Calculated properties

At the r2SCAN level, VCr3As4 [P2/m, monoclinic] shows a calculated E_gap of 0.00 eV. According to HSE06, Ta2Ru4CdSn [P4/mmm, tetragonal] has a calculated E_gap of 0.19 eV. According to HSEsol, a sheet of SiP (two layers, turned 180°, P over Si) has a calculated E_gap of 1.57 eV. According to r2SCAN, LiZn2ScO4 [I-42m, tetragonal] (with the lattice vectors of LiZn2AlO4) has a calculated E_gap of 3.43 eV. According to PBEsol, a (001) film of Mg2Pd2Ga3 (about 12 Å thick (on the ordered crystal's own axes), with Al for the outermost Ga) has a calculated E_gap of 0.00 eV. At the r2SCAN level, Zr8FeNiCo2 [P4212, tetragonal] (periodic 2/2 multilayer) shows a calculated E_gap of 0.00 eV. At the r²SCAN+rVV10 level, Fr2GdAgCl6 [Fm-3m] shows a calculated E_gap of 3.19 eV. At the HSE06 level, C32H28Cu2N4O12 [P-1] shows a calculated E_gap of 3.99 eV. At the HSE12s level, the VMoAs4 (010) surface [Cm, monoclinic] (t_film = 8.2 Å) shows a calculated E_gap of 0.00 eV. At the HSE06 level, Rb2Mn3O4 [C2/c, monoclinic] shows a calculated E_gap of 2.32 eV. At the r2SCAN level, cubic Zr2C [Fd-3m] shows a calculated E_gap of 0.00 eV. According to PBEsol+DMFT, Mo3SSe3Te2 [P3m1, trigonal] (with the lattice vectors of Zr3SSe3Te2) has a calculated E_gap of 0.00 eV. According to BEEF-vdW, the RhSn2 (101) surface [I4/mcm, tetragonal] (t_film = 8.5 Å) has a calculated E_gap of 0.00 eV. In experiments on bulk RhSn2 (C16, I4/mcm), the band gap is 0 eV (a metal, no gap). At the r2SCAN level, RbBiClF3 [C2/m, monoclinic] shows a calculated E_gap of 4.62 eV. According to HSE06, LaCuSnSe2S [Cmcm, orthorhombic] has a calculated E_gap of 1.80 eV. At the r²SCAN+rVV10 level, B2C17N5 [Cm, monoclinic] shows a calculated E_gap of 0.00 eV. According to r2SCAN, CsRb2ZnF6 [P21/c, monoclinic] has a calculated E_gap of 0.00 eV. According to r²SCAN+D3(BJ)-ATM, K2GeCl6 [I4/m, tetragonal] has a calculated E_gap of 2.37 eV. According to HSE06, Ga3AlSe4 [P63mc, hexagonal] has a calculated E_gap of 1.83 eV. According to r²SCAN+rVV10, Cd2Sb2AsCl [C2/c, monoclinic] has a calculated E_gap of 0.74 eV. At the DD-r²SCANH with spin-orbit coupling level, SiSeS [P21/c] shows a calculated E_gap of 4.20 eV. According to HSE06, MnCoRuSn [F-43m, cubic] has a calculated E_gap of 0.00 eV. According to HSE06, BaSnTe2F [P4/nmm] has a calculated E_gap of 0.00 eV. According to HSE12s, A15 Ta has a calculated E_gap of 0.00 eV. When Ta (Im-3m) is measured, the band gap is 0 eV (a metal, no gap).